Sc3AsTe3 in P63/m by r2SCAN+rVV10 => volume-normalised absorption cross-section of a small spherical particle in water over 400–700 nm 12 μm²/μm³, volume-normalised absorption cross-section of a small spherical particle in water over 700–1350 nm 3.1 μm²/μm³
CrFeCo₂ in P4/mmm by r²SCAN => plasma frequency 3.95 eV, Fermi velocity v_F (rms) 3.14 ×10⁵ m/s, figure of merit ρ_0λ 11.9 ×10⁻¹⁶ Ω m², lowest plasma frequency ω_p 3.93 eV, maximum plasma frequency 3.98 eV, product of resistivity and electron mean free path along the most favourable axis 11.2 ×10⁻¹⁶ Ω m²
Ta₄Ru₅In in P4/mmm by r²SCAN => plasma frequency 3.78 eV, Fermi velocity v_F (rms) 3.40 ×10⁵ m/s, figure of merit ρ_0λ 13.0 ×10⁻¹⁶ Ω m², lowest plasma frequency ω_p 1.15 eV, maximum plasma frequency 4.56 eV, product of resistivity and electron mean free path along the most favourable axis 9.04 ×10⁻¹⁶ Ω m²
NaNdSe2 in R-3m, holes by r2SCAN + SOC => Seebeck coefficient S at T = 900 K and doping concentration 1e+18 cm⁻³ 711 uV/K, Seebeck coefficient S at T = 900 K and doping concentration 1e+19 cm⁻³ 513 uV/K, Seebeck coefficient S at T = 900 K and doping concentration 1e+20 cm⁻³ 317 uV/K, Seebeck coefficient S at T = 900 K and doping concentration 1e+21 cm⁻³ 138 uV/K
CoGa₂IrO₈ in Cmmm by r2SCAN+U => average Bader volume of Co 6.8 Å3, average Bader volume of Ga 6.9 Å3, average Bader volume of Ir 10.7 Å3, average Bader volume of O 10.9 Å3
YGa₂Bi in P4/mmm by r²SCAN => CIELAB lightness 88, CIELAB a* 0.00, b* (CIELAB color) 3, CIELAB chroma 3
Sr₂PdAg₃ in Pmm2 by r²SCAN => bulk elastic modulus 46 GPa
CaTe in P6₃/mmc, external pressure of 1.5 GPa by HSE06 => calculated VBM–CBM gap 2.38 eV; vs lab value: CaTe (Fm-3m) at ambient pressure: optical gap = 4.1 eV
(111) CuGeF₆ surface in P1̄, outermost layer F, subsurface 2 F, from the bulk band edges by r²SCAN => surface IP 8.14 eV
C₂H₅N₅ in P2₁/c by r2SCAN+rVV10 => occupation n_2p per C atom 2.3, carbon 2p band centre (filled states only, valence band top at zero) -6.20 eV, occupation n_1s per H atom 0.5, hydrogen 1s band centre (filled states only, valence band top at zero) -7.61 eV, occupation n_2p per N atom 3.7, nitrogen 2p band centre (filled states only, valence band top at zero) -5.04 eV
ordered Ta₀.₅Nb₀.₅ in Cmme by HSEsol (remark: without LO-TO splitting) => highest phonon wavenumber at q = 0 (without LO–TO splitting) 172 cm-1
YScAgHg₃ in P1 by PET-OMat-S (machine-learned potential) (remark: doubtful: the cell and its end members may not have kept one structure) => formation energy referenced to the C2/m phases of YScAg₄ and YScHg₄ 6.048 meV per atom
Li₂Dy₂HfS₆ in C2/m by r²SCAN => E_f -2.03 eV/atom
Sr₃AsN in Pnma, absolute temperature 300 K by r2SCAN+rVV10 => cubic anharmonicity of the forces at classical thermal amplitudes as a percentage of the harmonic term 18, % of heat-carrying phonon scattering from 4ph processes 11, tunnelling contribution as a percentage of thermal conductivity 19
(001) CaCu₂In surface in Pmma, 21.5 Å thin film by HSE06 => calculated VBM–CBM gap 0.00 eV
Zr2In3 in Fdd2 by r²SCAN => density of states at the Fermi level 0.43 per eV per atom
(101) Zn₂SnGeAs₄ surface in I4̄, outermost layer a half-occupied layer of Zn, subsurface As, from the bulk band edges by HSE06 => surface IP 5.19 eV
TiP₄O₁₂ in C2/c by r²SCAN => shear modulus G 33.8 GPa, modulus of elasticity in tension 73.0 GPa, Poisson's coefficient ν 0.08, mass density 2.82 g/cm^3, bulk modulus (K) 26.3 GPa, A^U 2.1
Sr3Zn2In in P4/mmm by r²SCAN => interband part of Im ε(ω) at a photon energy of 3 eV 4.1, interband part of Im ε(ω) at a photon energy of 5 eV 4.7
Ga₃AlPAs₃ in Pmm2, (001) plane strained biaxially by -3% by PBEsol => E(ε) − E(0) 15.74 meV per atom, ⟨σ_∥⟩ (tension positive) -3.954 GPa
Sr3Al2O6 in P21/c by G0W0 from r2SCAN => calculated G₀W₀ quasiparticle band gap 5.42 eV; vs lab value: Sr3Al2O6 (Pa-3): band gap = 6.3 eV
ordered AgTe₀.₅S₁.₅ in Cc by r²SCAN (remark: doubtful) => harmonic average of the effective mass of holes over crystal directions 1.681 m_0
LuSb2O4I in P4/mmm by r2SCAN shifted to the HSE06 gap => calculated absorption onset energy minus bandgap 0.69 eV, photon energy hν at the 10 per micron onset of direct absorption 2.76 eV, absorption coefficient at 589 nm from direct transitions 0.49 per μm, limiting efficiency of a 0.5-micrometre-thick solar cell based on the direct absorption spectrum 11.9 %
Cs₃Sr₂NpO₆ in C2/m by r2SCAN+U => energy above the convex hull 0.0 meV per atom, mass density 6.23 g/cm^3